Computed values

[r²SCAN, from the Fermi surface] orthorhombic SrPd2Al (Pmmn, no. 59): mean free-carrier plasma frequency ωpl = 4.56 eV
[DFT-PBEsol] VAs (P63/mmc): density ρ = 7.16 g/cm³, energy relative to the most stable decomposition products = 34 meV atom⁻¹, DOS at EF = 0.67 per eV per atom [experiment: VAs (Pnma): density = 6.28 g/cm³]
[DFT-r2SCAN] L12 Fe3Pt (Pm-3m): net magnetization = 2.34 μB/atom [experiment: saturation moment per atom = 2.15 μB]
[DFT-r2SCAN] monoclinic AuAlWO6 (Pc, no. 7): average volume per atom = 10.9 Å^3/atom
[r²SCAN+U] Hg2Ni2OF6 (Fd-3m): magnitude of the Ni spin magnetic moment with spin-orbit coupling = 1.74 μB
[DFT-r2SCAN] tetragonal Li2SrRu2O7 (I4/mmm, no. 139): me* (∥ ab) = 0.18 mₑ
[SevenNet-0 (machine-learned potential)] tetragonal BaCrNiAs2 (I-4m2, no. 119) (remark: doubtful: it relaxed to a cell whose proportions differ from the given one's by over 8%): bulk modulus K = 61 GPa
[HSE06 + spin-orbit coupling] cubic Ga8As7P (F-43m, no. 216): σ/τ at zero doping and T = 900 K = 0.00071 ×10¹⁸ per Ω m s
[r²SCAN + spin-orbit coupling] hexagonal Hf3CrAl3Ge2 (P-62m, no. 189): orbital moment of Cr for c-axis magnetisation = -0.040 μB
[DFT-r2SCAN] orthorhombic SrHfS3 (Pmc21, no. 26): energy above the convex hull = 62 meV atom⁻¹, cohesive energy = 5.44 eV atom⁻¹, density ρ = 5.10 g/cm³, formation energy E_f calculated with spin–orbit coupling (SOC) = -2.034 eV atom⁻¹
[LAK] Cu2SnS3 (Cc): a-axis lattice constant = 6.768 Å, unit-cell parameter b = 11.722 Å, unit-cell edge length c = 6.791 Å, ∠(a, c) = 109.67 ° [experiment: a = 6.66, b = 11.54, c = 6.66 Å (powder, XRD, on the paper's own axes)]
[DFT-r2SCAN] tetragonal Sc2CoNiGa10 (P4/mmm, no. 123): interband part of Im ε(ω) at a photon energy of 0.5 eV = 41, interband part of Im ε(ω) at a photon energy of 0.75 eV = 27, interband part of Im ε(ω) at a photon energy of 1 eV = 29, interband part of Im ε(ω) at a photon energy of 1.25 eV = 29, interband part of Im ε(ω) at a photon energy of 1.5 eV = 25, interband part of Im ε(ω) at a photon energy of 2 eV = 29
[DFT-HSE06] monoclinic Cs3LiCr2Cl9 (C2/m, no. 12): largest sphere-integrated Cr moment magnitude = 3.15 μB
[DFT-r2SCAN] Si(001) with a Ni2Si overlayer, with segregated Ba: energy per unit interface area = 1.09 J/m^2
[DFT (LDA)] tetragonal CuAuSn (100) surface (I4/mmm, no. 139), 8.2 Å thick layer (remark: doubtful): mean density of states in a window of roughly ±0.2 eV centred on EF = 0.361 states/eV per atom
[r²SCAN+rVV10 shifted to the HSE06 gap] tetragonal RbTmTe4 (P4/nbm, no. 125): long-wavelength refractive index = 3.05, high-frequency dielectric constant = 9.33, n(589 nm) = 4.27, Δn(λ → ∞) = 0.948, birefringence at 589 nm = 2.333, direct optical absorption onset E_onset at 1 μm⁻¹ = 1.89 eV